Calculations on ZrPtGe [F-43m, #216] (-1% biaxial strain in the (111) plane) with GW (G0W0@PBE) yield a calculated VBM–CBM gap of 1.48 eV.
Calculations on Cs5At4Cl [P4/mmm] with HSE06 hybrid DFT yield a calculated VBM–CBM gap of 3.92 eV.
With HSE06 hybrid DFT, we obtain for Pb(BF4)2 [P-4, #81] a calculated VBM–CBM gap of 7.09 eV.
With DFT (PBE), we obtain for YbAuSn [P-62m, #189] a calculated VBM–CBM gap of 0.00 eV.
With PBE0@PBE, we obtain for YSeH [P-6m2, #187] (+2.4% uniaxial strain along [11-20]) a calculated VBM–CBM gap of 2.77 eV.
Calculations on Si3H [P-3m1, #164] (-2% biaxial strain in the (0001) plane) with DFT (PBE) yield a calculated VBM–CBM gap of 0.85 eV.
With HSE06 hybrid DFT, we obtain for TlAuSe [Cmcm] a calculated VBM–CBM gap of 0.94 eV.
Experiment gives BN (hexagonal, P63/mmc) a band gap of 6.4 eV (approximate). With r²SCAN+D3(BJ), we obtain for rock-salt BN a calculated VBM–CBM gap of 1.40 eV.
Calculations on RbTlTiO3 [Cmcm] with HSE06 hybrid DFT yield a calculated VBM–CBM gap of 4.15 eV.
Experimentally, unstrained C (diamond, Fd-3m) has a band gap of 5.45 eV (298 K). With optB88-vdW, we obtain for C [R-3m, #166] (-4.5% biaxial strain in the (0001) plane) a calculated VBM–CBM gap of 0.00 eV.
With HSE06 hybrid DFT, we obtain for Rb2CO3 [P6_3/mmc, #194] a calculated VBM–CBM gap of 5.02 eV.
Calculations on Ag2HgSnTe4 [I-4] with HSE06 hybrid DFT yield a calculated VBM–CBM gap of 0.50 eV.
With r2SCAN meta-GGA, we obtain for SrLaH6 [R-3m, #166] a calculated VBM–CBM gap of 0.00 eV.
Experiment gives TaON (P21/c) a band gap of 2.5 eV (approximate value). Calculations on TaON [I4_1md, #109] with HSE06 hybrid DFT yield a calculated VBM–CBM gap of 2.64 eV.
Calculations on ThAg2P2 [P-3m1, #164] with HSE06 hybrid DFT yield a calculated VBM–CBM gap of 1.40 eV.
Calculations on K3Li2Au [P4/nmm, #129] (no spin) with r2SCAN meta-GGA yield a calculated VBM–CBM gap of 0.00 eV.
As measured, ScN (Fm-3m) at ambient pressure has a band gap of 0.9 eV. Calculations on ScN [Fm-3m] (at 9 GPa) with AM05 yield a calculated VBM–CBM gap of 0.00 eV.
With AM05, we obtain for Ga5ScN6 [Cm] a calculated VBM–CBM gap of 2.16 eV.
Calculations on Na3YO2(OH)2 [R-3m] with HSE06 hybrid DFT yield a calculated VBM–CBM gap of 5.47 eV.
As measured, YN (Fm-3m) has a band gap of 1.5 eV. Calculations on B1 YN with GW (G0W0@r²SCAN) yield a calculated VBM–CBM gap of 1.12 eV.
Calculations on LiTeI [P4_1, #76] with r²SCAN+rVV10 yield a calculated VBM–CBM gap of 1.68 eV.
Experiment gives LiO (P63/mmc) at ambient pressure an optical gap of 3.0 eV (powder, 295 K, UV/Vis diffuse reflectance). Calculations on hexagonal LiO (at 1.5 GPa) with HSEsol yield a calculated VBM–CBM gap of 4.38 eV.
Calculations on a (11-20) film of CdHgS2 (about 8 Å thick ({110} on the underlying cubic axes), with Se for the outermost S) with RPBE+D3 yield a calculated VBM–CBM gap of 1.11 eV.
Calculations on SbGaSe2Te [Cm, #8] with r²SCAN+D3(BJ) yield a calculated VBM–CBM gap of 0.00 eV.
Calculations on calcite-type ScBO3 (on the lattice of InBO3) with PBE0 yield a calculated VBM–CBM gap of 6.85 eV.
Calculations on ScAlN2 [R-3m] (-2.4% biaxial strain in the (0001) plane, other dimensions held) with LAK yield a calculated VBM–CBM gap of 1.40 eV.
With r2SCAN meta-GGA, we obtain for La2PdSi3 [P6/mmm, #191] a calculated VBM–CBM gap of 0.00 eV.
In experiments on unstrained BeO (bromellite, P63mc), the band gap is 10.2 eV. Calculations on beta-BeO (+2.25% shear strain between [100] and [001]) with GW (G0W0@PBE) yield a calculated VBM–CBM gap of 9.94 eV.
With HSE06 hybrid DFT, we obtain for SrAu2SiSe4 [I222, #23] a calculated VBM–CBM gap of 1.34 eV.
Experiment gives Zr2Si (I4/mcm) a band gap of 0 eV (tetragonal, metallic, no gap). With LDA+SOC, we obtain for Zr2Si [I4/mcm, #140] a calculated VBM–CBM gap of 0.00 eV.
Calculations on Zr3TiAl2 [P-6m2, #187] with r2SCAN meta-GGA yield a calculated VBM–CBM gap of 0.00 eV.
Calculations on CaCuSb [P63/mmc] with r²SCAN+rVV10 yield a calculated VBM–CBM gap of 0.00 eV.